Calculated properties

Measurements on CsF (Fm-3m) find a band gap of 9.9 eV (rocksalt). At the DFT (r2SCAN) level, rock-salt cesium fluoride shows a theoretical band gap of 6.11 eV.
According to optB86b-vdW, Nb3TaCN3 [P3m1] has a theoretical band gap of 0.00 eV.
As measured, Zn2SbN3 (alloy, P63mc) has a band gap of 1.55 eV (film, 4.25 K, near-band-edge photoluminescence). At the rev-vdW-DF2 level, wurtzite-derived zinc antimony nitride shows a theoretical band gap of 0.21 eV.
Experimentally, SrTa2O6 (Pnma) has a band gap of 4.4 eV (powder, diffuse-reflection absorption spectroscopy). According to DFT (PBEsol), strontium metatantalate [P4/mmm] has a theoretical band gap of 2.14 eV.
According to hybrid DFT (HSE06), EuRuP2O8 [C2/m] has a theoretical band gap of 0.00 eV.
At the rVV10 level, In2AsPSe8 [P1] shows a theoretical band gap of 0.25 eV.
According to DD-r2SCANH, Sn3TeSe5 [R3] (+0.75% equibiaxial strain in (0001)) has a theoretical band gap of 0.93 eV.
According to hybrid DFT (HSE06), Li5CuP2O8 [Pm] has a theoretical band gap of 4.17 eV.